chalcopyrite CuGaTe2 (space group I-42d) | HSE06+SOC | undoped conductivity over relaxation time (a, 600 K) 3.6e-05 ×10¹⁸ per Ω m s | undoped conductivity over relaxation time (a, 900 K) 0.0038 ×10¹⁸ per Ω m s | undoped conductivity over relaxation time (c, 600 K) 3.2e-05 ×10¹⁸ per Ω m s | undoped conductivity over relaxation time (c, 900 K) 0.0033 ×10¹⁸ per Ω m s
O-terminated diamond(001)/Ni3B interface | r2SCAN | interface energy -0.05 J/m²
ScCuCaSeS2 (space group No. 63) | r2SCAN+SOC (remark: The undoped crystal's own electrons and holes change the coefficient by 10 μV/K or more up to 10¹⁸ per cm³ at 900 K, and the second set's often at heavier doping and lower temperature too. Those values hang on the gap, and on giving electrons and holes the same relaxation time. r2SCAN usually makes a gap too narrow. HSE06 gives these bands a gap of 1.64 eV) | undoped Seebeck coefficient (a, 600 K) -99 μV/K | undoped Seebeck coefficient (a, 900 K) -110 μV/K | undoped Seebeck coefficient (b, 600 K) -666 μV/K | undoped Seebeck coefficient (b, 900 K) -454 μV/K | undoped Seebeck coefficient (c, 600 K) 458 μV/K | undoped Seebeck coefficient (c, 900 K) 377 μV/K
magnesium orthosilicate (space group No. 227), +3% biaxial (110) strain at constant perpendicular cell length | PBEsol | lowest optical phonon at the zone centre (negative if imaginary) 168.6 cm⁻¹ | mean electronic relative permittivity 3.160 | long-wavelength refractive index (mean over directions) 1.778 [measured: unstrained Mg2SiO4 (olivine): refractive index = 1.651 (at 589 nm, mean index)]
ordered GeTe0.875Se0.125 (space group No. 160) | G0W0 with spin-orbit coupling | calculated band gap 0.54 eV
RbCs2Ge2Br7 (space group No. 12), Br interstitial | r2SCAN+rVV10 with HSE06 band edges (remark: further charges may be stable) | zero phonon line (electron capture at charge 0) 1.56 eV | relaxation energy (electron capture at charge 0) 1.39 eV | mean phonon energy (electron capture at charge 0) 17 meV | lower bound on the Huang Rhys factor (electron capture at charge 0) 82.0 | classical barrier to nonradiative capture (electron capture at charge 0) 0.01 eV
ordered Sc0.25Ga0.5Al0.25N (space group No. 156), (0001) plane strained biaxially by -1.5% | LDA | energy relative to the unstrained cell 6.296 meV/atom | mean in-plane stress, positive in tension -5.798 GPa
BiBaSe3 (space group No. 74) | BLYP | density of states within about 0.2 eV of the Fermi level 0.224 states/eV per atom
PtN2S2 (space group C2/m) | r2SCAN | r2SCAN gap without the coupling 2.01 eV
ZnPd5Ta (space group No. 123) | r2SCAN | elastic constant (C11) 265 GPa | elastic constant (C12) 129 GPa | elastic constant (C13) 137 GPa | elastic constant (C33) 213 GPa | elastic constant (C44) 92.7 GPa | elastic constant (C66) 97.3 GPa
Ti3.75Sc1.25Ge4 (space group No. 62), random-alloy phase | r2SCAN | formation energy -0.74 eV per atom
Pd3TiCa2Sb4 (space group No. 115) | r2SCAN | electrons per atom (filled shells, Sb 5p) 3.8 | band centre from the Fermi level (filled shells, Sb 5p) -3.47 eV
Pd5Mg2Sc (space group No. 139) | r2SCAN | wavelength (dip in reflectance) 670 nm | reflectance (dip in reflectance) 50 %
HfMg2Se4 (space group No. 65) | r2SCAN+rVV10 | density 5.60 g/cm³ | energy above competing phases 23 meV/atom | cohesive energy 4.50 eV/atom
IrPtBaGe2 (space group No. 119) | optPBE-vdW | volume 22.4 Å³ per atom
ZnPd5Se (space group No. 123) | r2SCAN | superconducting temperature at other mu star (0.10) 0.00 K | superconducting temperature at other mu star (0.16) 0.00 K
AuCuAl2Se4 (space group I-4), +1.12% shear strain between [100] and [001] | SevenNet-0 (machine-learned potential) | lowest optical phonon at the zone centre (negative if imaginary) 18.81 cm⁻¹
TaRhCoZn (space group F-43m), (110) surface, 8.5 Å film | r2SCAN (remark: doubtful) | work function 4.60 eV
digallium pentatelluride (space group No. 87), Lu dopant on a Te site (4-fold site), 1 out of 20 | HSE06 | calculated widest gap near the Fermi level 1.244 eV | calculated gap between filled and empty levels 0.000 eV [measured: Ga2Te5 (I4/m): smallest direct gap = 1.36 eV (film, optical absorption corrected for scattering)]
Ge7Si25 (space group No. 1), N dopant on a Ge site, 1a site (0.87, 0.37, 0.75), most favorable growth conditions for the defect | r2SCAN with HSE06 band edges (remark: further charges may be stable) | formation energy with Fermi level in mid gap 3.88 eV
hafnon (hafnium silicate), antisite Si on the Hf sublattice neighboring the H interstitial | HSE06 (remark: some electrons of Si_Hf–H_i(-3) may be the host's own) | metastable transition level above valence band (-2/-3) 6.31 eV | metastable transition level below conduction band (-2/-3) 0.93 eV
SnTiGeO6 (space group No. 163), hole carriers | HSE06+SOC | highest power factor over relaxation time (600 K) 29 ×10¹⁰ W/(m K² s) | highest power factor over relaxation time (900 K) 38 ×10¹⁰ W/(m K² s)
GaZr2(PO4)3 (space group R-3c) | r2SCAN | mean Bader charge (Ga) 0.87 e | mean Bader charge (Zr) 2.83 e | mean Bader charge (P) 3.91 e | mean Bader charge (O) -1.52 e
Ti2RbCl6 (space group No. 12) | r2SCAN+U+rVV10 | Curie Weiss temperature 487 K
C22H15Cl2O6P (space group No. 1) | r2SCAN+rVV10 | mean Bader charge (C) 0.14 e | mean Bader charge (H) 0.14 e | mean Bader charge (P) 3.01 e | mean Bader charge (O) -1.26 e | mean Bader charge (Cl) -0.26 e
InCu3Te4 (space group No. 115) | r2SCAN | free path beyond which half of the heat is carried at 300 K by the Boltzmann equation in r2SCAN 74.5 nm | share of the heat-carrying phonons' scattering that is by four-phonon collisions at 300 K by the Boltzmann equation in r2SCAN 20.6 %
BeCdSn2As4 (space group I-42m) | r2SCAN+rVV10 | vibrational free energy (50 K) 35 meV/atom | vibrational free energy (100 K) 30 meV/atom | vibrational free energy (200 K) 10 meV/atom | vibrational free energy (298 K) -20 meV/atom | vibrational free energy (600 K) -155 meV/atom | vibrational free energy (1000 K) -393 meV/atom
fcc iron | r2SCAN | formation energy 0.10 eV per atom
W3Ti3C4 (space group No. 156) | HSE03 | density of states within about 0.2 eV of the Fermi level 0.535 states/eV per atom
Ca3Si2P4 (space group P21/c) | HSE06+SOC | undoped conductivity over relaxation time (900 K) 0.00062 ×10¹⁸ per Ω m s
V2CaO4 (space group No. 11) | r2SCAN+U | gap slope with pressure -9.3 meV/GPa | calculated gap slope with log volume 1.23 eV | calculated least direct gap slope with log volume 1.74 eV | log moment slope with log volume 0.27 | hydrostatic bulk modulus 132 GPa
cubic zirconium tungstate (space group No. 198) | PBE0 | bulk modulus 101 GPa [measured: bulk modulus = 74.5 GPa (alpha, cubic, 300 K, resonant ultrasound)]